DFT results

formula, space group, theory, remark, top zone-centre optical mode [1/cm], experiment
AgOCN, P21/m, r2SCAN+rVV10, without LO-TO splitting, 2238, "highest zone-centre phonon = 2152 cm⁻¹ (powder, FT-IR absorption)"